rhombohedral As₄La₈PSe₃ (R3̄m, rhombohedral) / PBEsol / density of states N(E) averaged over approximately EF ± 0.4 eV 0.346 states/eV per atom
SiO₂ glass, Mg interstitial, averaged over sites / HSE06 (remark: this method failed its lab check; a learned potential made the glass; HSE06 spreads holes too much in silica) / U_eff (q = +1) 0.49 eV
LaPN2 (C2/c), at 300 K / r2SCAN / third-order force as a percentage of the second-order force for classical thermal displacements 17 / percentage contribution of four-phonon processes to the scattering of heat-carrying phonons 21 / Wigner coherence term as a percentage of total κL 4
tetragonal CaS₅Zn₄ (I4̄m2, tetragonal) / r2SCAN / hole eff. mass (directional harmonic avg.) 0.870 m0
tetragonal GeIn₂La (P4/mmm, tetragonal) / r2SCAN / bulk modulus B0 60 GPa
VGaAl2 (I4/mmm) / r2SCAN / elastic constant C11 248 GPa / elastic constant C12 109 GPa / elastic constant C13 48.1 GPa / elastic constant C33 285 GPa / elastic constant C44 103 GPa / elastic constant C66 149 GPa
hexagonal LuMgZn (P6̄2m, hexagonal), in the unit cell of MgLaZn / PBEsol / lowest q = 0 optical phonon frequency ν_opt (minus sign if imaginary) 58.41 cm-1
cubic Ru₂Th (Fd3̄m, cubic) / r2SCAN / nearest-neighbour Ru–Ru distance 2.70 angstrom / first-neighbor distance r(Th–Ru) 3.17 angstrom
hexagonal Al₂Sc (P6₃/mmc, hexagonal) / r2SCAN / width of the hyperbolic region 0.00 eV / avg. Im ε_inter for λ from 800 to 2500 nm 39
rhombohedral Ca₂CuZn (R3m, rhombohedral) / r2SCAN+rVV10 / interband part of Im ε(ω) at a photon energy of 3 eV 2.3 / interband part of Im ε(ω) at a photon energy of 5 eV 2.6
hexagonal Ba₂NiSi₃ (P6̄2m, hexagonal) / r2SCAN / color coordinate L* 66 / a* -2 / yellowness (b*) -3 / C*ab 4
monoclinic Cl₆Cs₂MnTl₂ (C2/m, monoclinic) / r2SCAN+U+rVV10 / principal EFG component Vzz at the Mn site -0.35 ×10²¹ V/m² / Mn quadrupolar asymmetry parameter ηQ 0.35 / unsigned quadrupole coupling constant (QCC) of Mn 2.76 MHz / highest NQR transition frequency for Mn 0.808 MHz
tetragonal Cu₄Mg (I4/m, tetragonal) / r2SCAN / ρλ figure of merit along the worst transport axis 7.85 ×10⁻¹⁶ Ω m²
triclinic Ca₃Mn₅O₂₄Sr₅Ti₃ (P1, triclinic) / HSE06 / calculated electronic band gap 2.07 eV
α-bismuth oxide (P2₁/c, monoclinic), C dopant on an O site, 4e (0.28, 0.2, 0.21), under optimal growth conditions for forming this defect / r2SCAN with HSE06 band edges (remark: further charges may be stable) / defect formation energy ΔHD,q (q = +2, EF = EV) 1.60 eV / defect formation energy ΔHD,q (q = +1, EF = EV) 3.86 eV / defect formation energy ΔHD,q (q = 0, EF = EV) 5.94 eV / defect formation energy ΔHD,q (q = -1, EF = EV) 7.23 eV
Tm2Cr2C3 (C2/m) / r2SCAN / Tm 5d partial density of states at the Fermi level per eV per Tm atom 0.25 / Cr 3d partial density of states at the Fermi level per eV per Cr atom 0.84 / C 2p partial density of states at the Fermi level per eV per C atom 0.081
La2SiO5 (P21/c), O vacancy, site 4e at 0.11 0.13 0.95 / r2SCAN with HSE06 band edges (remark: further charges may be stable) / (+/2+) defect level above the top of the valence band 3.62 eV / (+/2+) defect level below the bottom of the conduction band 2.62 eV / (0/+) defect level above the top of the valence band 4.86 eV / (0/+) defect level below the bottom of the conduction band 1.38 eV / (−/0) defect level above the top of the valence band 5.53 eV / (−/0) defect level below the bottom of the conduction band 0.71 eV
hexagonal sodium antimonide (P6₃/mmc, hexagonal) / HSE06 + spin-orbit coupling / intrinsic electrical conductivity divided by the relaxation time at 600 K 0.00097 ×10¹⁸ per Ω m s / intrinsic electrical conductivity divided by the relaxation time at 900 K 0.030 ×10¹⁸ per Ω m s
orthorhombic GaI₃In₂ (Immm, orthorhombic) / r2SCAN+rVV10 / first-neighbor distance r(Ga–I) 3.26 angstrom / first-neighbor distance r(In–I) 3.39 angstrom
monoclinic C₂₈H₂₂O₂S₄ (P2₁/c, monoclinic) / HSE06+D3(BJ) (remark: doubtful: the cell isn't fully relaxed) / lowest q = 0 optical phonon frequency ν_opt (minus sign if imaginary) 18.16 cm-1
orthorhombic Cu₂O₃Zn (Pmmn, orthorhombic) / r2SCAN / upper limit of the phonon spectrum 580 cm-1 / maximum longitudinal phonon frequency at the Gamma point 580 cm-1 / phonon band centre 302 cm-1 / Debye temperature from the mean lattice vibrational frequency 579 K / max. phononic bandgap width 0 cm-1 / ZPVE 56.1 meV atom⁻¹
trigonal AlCu₂GaO₄ (P3̄m1, trigonal) / HSE06 / calculated electronic band gap 2.87 eV [experiment: CuAl0.5Ga0.5O2 (alloy, R-3m): band gap = 2.84 eV (optical absorption)]
tetragonal Gd₃OZr (P4̄m2, tetragonal), under uniaxial strain of -1.5% in the [001] direction / PBEsol / mean atomic volume 22.0 Å³ per atom
CeMoO4Br (Pc) / r2SCAN+U / Bader volume averaged over Ce sites 18.0 Å³ / Bader volume averaged over Mo sites 9.8 Å³ / Bader volume averaged over O sites 14.1 Å³ / Bader volume averaged over Br sites 31.0 Å³
rhombohedral Mg₄NiRh₃ (R3̄m, rhombohedral) / PBEsol / formation enthalpy -0.33 eV/atom
BiGaTeO6 (P312), Ga on Bi's site / r2SCAN with HSE06 band edges / (−/0) defect level above the top of the valence band 2.74 eV / (−/0) defect level below the bottom of the conduction band 0.85 eV
trigonal Ga₄La₃Si₆ (P3̄m1, trigonal) / r2SCAN / La 5d partial density of states at the Fermi level per eV per La atom 0.49 / La 4f partial density of states at the Fermi level per eV per La atom 0.12 / Ga 4s partial density of states at the Fermi level per eV per Ga atom 0.23 / Ga 4p partial density of states at the Fermi level per eV per Ga atom 0.24 / Si 3p partial density of states at the Fermi level per eV per Si atom 0.22
MgCdSi2P4 (I-4) / r2SCAN / G 40.2 GPa / E 104 GPa / ν 0.29 / crystallographic density Dx 3.12 g/cm3 / bulk modulus 80.8 GPa / universal anisotropy factor AU 0.86
monoclinic Ca₃Li₄N₆Sn₂ (C2/m, monoclinic) / r2SCAN / VB1–VB2 splitting 0.13 eV
tetragonal AgInMn₂Te₄ (I4̄2m, tetragonal) / r2SCAN+rVV10 and PBEsol+U / elastic constant C11 54.2 GPa / elastic constant C12 38.3 GPa / elastic constant C13 38.2 GPa / elastic constant C33 52.4 GPa / elastic constant C44 17.2 GPa / elastic constant C66 17.2 GPa
monoclinic Ag₂SSiSrTe₃ (Cm, monoclinic) / PBEsol / bulk modulus B0 31 GPa
SrCrF6 (C2/m) / r2SCAN+U / hole effective density of states (Nv) at room temperature 1.7e+20 cm^-3 / E(VB) − E(VB−1) in the spin channel of the valence-band maximum 0.21 eV / splitting between the highest spin-up and highest spin-down valence states 1.20 eV